Simulation summary

At the r2SCAN+rVV10 level, Zn3SrBa (Cmcm) shows a states at the Fermi level of 0.80 per eV per atom.
According to r2SCAN meta-GGA, ZnPtIrSc (Pmmm) has a states at the Fermi level per eV per atom of its element (Sc 3d) of 0.11, a states at the Fermi level per eV per atom of its element (Ir 5d) of 0.17, a states at the Fermi level per eV per atom of its element (Pt 5d) of 0.079 and a states at the Fermi level per eV per atom of its element (Zn 3d) of 0.009.
At the r2SCAN meta-GGA level, SnGaRh2 (P4/mmm) shows an electrons per atom (filled shells, Sn 5s) of 1.3, a band centre from the Fermi level (filled shells, Sn 5s) of -8.75 eV, an electrons per atom (filled shells, Sn 5p) of 2.5 and a band centre from the Fermi level (filled shells, Sn 5p) of -4.94 eV.
According to AM05, Mg2Si (Fm-3m) has a theoretical band gap of 0.1 eV. Experiment gives it a band gap of 0.77 eV (extrapolated to 0 K).
According to r2SCAN meta-GGA, Pu2NiTlS4 (Cmcm) has an electrons per atom (filled shells, Tl 6s) of 1.9, a band centre from the Fermi level (filled shells, Tl 6s) of -5.05 eV, an electrons per atom (filled shells, Tl 6p) of 0.8, an electrons per atom (filled shells, Ni 3d) of 8.7, a band centre from the Fermi level (filled shells, Ni 3d) of -1.87 eV and an electrons per atom (filled shells, Pu 6d) of 2.1.
At the DFT (PBEsol) level, Fe2ZnGa (I4/mmm) shows a magnetic moment of 0.0 μB/atom.
According to r2SCAN with HSE06 band edges, a nitrogen atom occupying an oxygen lattice site (N_O) in Ti3Sr2O8 (C2/m) (site 4i at 0.09 0 0.4) has a transition level above valence band (+3/+2) of 1.42 eV and a transition level below conduction band (+3/+2) of 3.08 eV.
According to r2SCAN+rVV10, C10H4AgN2S8 (Pnnm) has a states at the Fermi level of 0.071 per eV per atom.